{"formula": "Zn2CdTe3", "sg": "#20", "case": "neutral zinc vacancy defect (VZn) (site 2 of 2), simulation box of 24 atoms", "xc": "HSE06", "theoretical widest gap near the Fermi level [eV]": 1.879, "theoretical gap between filled and empty levels [eV]": 0.000}
{"formula": "ScLuLa2O6", "sg": "#187", "case": "titanium dopant on a lutetium site (TiLu), substituted fraction x = 1/4", "xc": "PBEsol", "theoretical widest gap near the Fermi level [eV]": 2.751, "theoretical gap between filled and empty levels [eV]": 0.184}
{"formula": "Zn4Mg3O7", "sg": "#44", "case": "nitrogen dopant on an oxygen site (NO) (site 4 of 4), substituted fraction x = 1/14", "xc": "HSE06", "remark": "doubtful", "theoretical widest gap near the Fermi level [eV]": 1.773}
{"formula": "rhombohedral BiBaO3", "case": "yttrium dopant on a bismuth site (YBi) (site 1 of 2), substituted fraction x = 1/6", "xc": "HSE06", "theoretical widest gap near the Fermi level [eV]": 1.420, "theoretical gap between filled and empty levels [eV]": 1.420}
{"formula": "CsMg2Zn2As3", "sg": "P-4m2", "xc": "GAM", "theoretical widest gap near the Fermi level [eV]": 1.127, "theoretical gap between filled and empty levels [eV]": 1.127}
{"formula": "Al3GaInN5", "sg": "#8", "case": "zinc dopant on an aluminum site (ZnAl) (site 2 of 3), substituted fraction x = 1/9", "xc": "HSE06", "theoretical widest gap near the Fermi level [eV]": 3.004, "theoretical gap between filled and empty levels [eV]": 0.000}
{"formula": "Pb4SeTe3", "sg": "#6", "case": "neutral selenium-on-tellurium antisite defect (SeTe) (site 2 of 3), simulation box of 32 atoms", "xc": "evGW0@r²SCAN", "theoretical widest gap near the Fermi level [eV]": 0.647, "theoretical gap between filled and empty levels [eV]": 0.647}
{"formula": "Ba3Fe3Si2NbO14", "sg": "#150", "case": "germanium dopant on a silicon site (GeSi), substituted fraction x = 1/4", "xc": "HSE06", "remark": "not the ground state", "theoretical widest gap near the Fermi level [eV]": 3.636, "theoretical gap between filled and empty levels [eV]": 3.636, "net spin moment of the cell [μB]": 30, "largest spin moment on one atom [μB]": 3.996}
{"formula": "paraelectric SbSI", "sg": "#62", "case": "neutral copper in an interstitial position (Cu_i), simulation box of 24 atoms", "xc": "HSE06+D3(BJ)", "theoretical widest gap near the Fermi level [eV]": 2.081, "theoretical gap between filled and empty levels [eV]": 0.000, "observed": "undoped SbSI (Pnma): band gap 1.9 eV (powder, room-temperature diffuse reflectance)"}
{"formula": "AlIn5P4As2", "sg": "#6", "case": "neutral arsenic-on-phosphorus antisite defect (AsP) (site 3 of 4), simulation box of 24 atoms", "xc": "r²SCAN", "theoretical widest gap near the Fermi level [eV]": 0.984, "theoretical gap between filled and empty levels [eV]": 0.984}
{"formula": "Zn5Mg2O7", "sg": "#44", "case": "neutral zinc vacancy defect (VZn) (site 3 of 3), simulation box of 28 atoms", "xc": "HSE06", "theoretical widest gap near the Fermi level [eV]": 1.722, "theoretical gap between filled and empty levels [eV]": 0.000, "net spin moment of the cell [μB]": 2, "largest spin moment on one atom [μB]": 0.381}
{"formula": "AlGa7P8", "sg": "#160", "case": "silicon dopant on a gallium site (SiGa) (site 1 of 7), substituted fraction x = 1/21", "xc": "HSE06", "remark": "doubtful: the cell isn't fully relaxed", "theoretical widest gap near the Fermi level [eV]": 2.051, "theoretical gap between filled and empty levels [eV]": 0.000}
{"formula": "H2Cd2SO6", "sg": "#15", "case": "antimony dopant on a cadmium site (SbCd), x_Sb = 12.5%", "xc": "HSE06", "theoretical widest gap near the Fermi level [eV]": 3.553, "theoretical gap between filled and empty levels [eV]": 0.000}
{"formula": "TaSrF7", "sg": "#11", "xc": "r²SCAN", "theoretical widest gap near the Fermi level [eV]": 6.307, "theoretical gap between filled and empty levels [eV]": 6.307}
{"formula": "Al7P4As3", "sg": "#8", "xc": "HSE12s", "theoretical widest gap near the Fermi level [eV]": 2.089, "theoretical gap between filled and empty levels [eV]": 2.089}
{"formula": "MoPO4", "sg": "#63", "case": "vanadium dopant on a molybdenum site, substituted fraction x = 1/8", "xc": "HSE06", "remark": "not the ground state; doubtful", "theoretical widest gap near the Fermi level [eV]": 1.887}
{"formula": "LiNbO2", "sg": "P63/mmc", "xc": "r²SCANh", "theoretical widest gap near the Fermi level [eV]": 2.477, "theoretical gap between filled and empty levels [eV]": 2.408}
{"formula": "Zn2CdS3", "sg": "#160", "case": "antimony dopant on a zinc site (SbZn) (site 1 of 2), substituted fraction x = 1/8", "xc": "B1WC", "theoretical widest gap near the Fermi level [eV]": 0.630, "theoretical gap between filled and empty levels [eV]": 0.477, "net spin moment of the cell [μB]": 0.999, "largest spin moment on one atom [μB]": 0.466}
{"formula": "InLa3O6", "sg": "#36", "case": "arsenic dopant on an oxygen site (AsO) (site 4 of 4), substituted fraction x = 1/24", "xc": "r²SCAN", "remark": "doubtful", "theoretical widest gap near the Fermi level [eV]": 1.035}
{"formula": "Al3Ga5P8", "sg": "#8", "case": "neutral gallium vacancy defect (VGa) (site 1 of 5), simulation box of 32 atoms", "xc": "PBEsol", "remark": "doubtful", "theoretical widest gap near the Fermi level [eV]": 1.108}
{"formula": "AlB4N3P2", "sg": "#44", "xc": "HSE06", "theoretical widest gap near the Fermi level [eV]": 1.761, "theoretical gap between filled and empty levels [eV]": 1.761}
{"formula": "SnZnCu2Se4", "sg": "#121", "case": "oxygen dopant on a selenium site (OSe), substituted fraction x = 1/16", "xc": "HSE06", "theoretical widest gap near the Fermi level [eV]": 0.401, "theoretical gap between filled and empty levels [eV]": 0.401, "observed": "undoped SnZnCu2Se4 (I-4): band gap 1.0 eV (direct)"}
{"formula": "Ga7Te10", "sg": "R32", "case": "Ag substituting for Ga (site 1 of 3), 1 in 14", "xc": "r²SCAN+rVV10", "theoretical widest gap near the Fermi level [eV]": 0.859, "theoretical gap between filled and empty levels [eV]": 0.000}
{"formula": "orthorhombic KH2PO4", "case": "arsenic dopant on a phosphorus site (AsP), substituted fraction x = 1/4", "xc": "DD-RSH-CAM", "theoretical widest gap near the Fermi level [eV]": 10.18, "theoretical gap between filled and empty levels [eV]": 10.18, "observed": "undoped KH2PO4 (tetragonal paraelectric, I-42d): band gap 7.6 eV"}
{"formula": "delafossite CuYO2", "sg": "#166", "xc": "DD-RSH-CAM", "theoretical widest gap near the Fermi level [eV]": 4.964, "theoretical gap between filled and empty levels [eV]": 4.964, "observed": "CuYO2 (phase not stated): optical gap 3.5 eV"}
{"formula": "HfSrO3", "sg": "#167", "case": "neutral strontium-on-hafnium antisite defect (SrHf), simulation box of 40 atoms", "xc": "r²SCAN+D3(BJ)", "theoretical widest gap near the Fermi level [eV]": 4.162, "theoretical gap between filled and empty levels [eV]": 0.000, "observed": "undoped HfSrO3 (cubic perovskite, Pm-3m): band gap 6.1 eV"}
{"formula": "MnSrTeO6", "sg": "#149", "xc": "LDA", "theoretical widest gap near the Fermi level [eV]": 0.868, "theoretical gap between filled and empty levels [eV]": 0.868}
{"formula": "half-Heusler ZnLiAs", "case": "neutral lithium-on-zinc antisite defect (LiZn), simulation box of 48 atoms", "xc": "r²SCAN", "theoretical widest gap near the Fermi level [eV]": 1.318, "theoretical gap between filled and empty levels [eV]": 0.000, "observed": "undoped ZnLiAs (F-43m): band gap 1.5 eV (direct)"}
{"formula": "CdMgSe2", "sg": "#8", "case": "tellurium dopant on a selenium site (TeSe) (site 5 of 6), substituted fraction x = 1/18", "xc": "PBEsol", "theoretical widest gap near the Fermi level [eV]": 1.401, "theoretical gap between filled and empty levels [eV]": 1.401}
{"formula": "Zn8S3Se4Te", "sg": "#6", "case": "neutral selenium self-interstitial (Se_i), simulation box of 32 atoms", "xc": "optB86b-vdW", "theoretical widest gap near the Fermi level [eV]": 0.798, "theoretical gap between filled and empty levels [eV]": 0.798}
{"formula": "AgCsC2", "sg": "#131", "case": "silicon dopant on a carbon site (SiC), substituted fraction x = 1/16", "xc": "HSE06", "theoretical widest gap near the Fermi level [eV]": 2.445, "theoretical gap between filled and empty levels [eV]": 2.445}
{"formula": "Al3InSb4", "sg": "#121", "case": "arsenic dopant on an antimony site (AsSb), x_As = 12.5%", "xc": "DD-RSH-CAM+SOC", "theoretical widest gap near the Fermi level [eV]": 1.110, "theoretical gap between filled and empty levels [eV]": 1.110}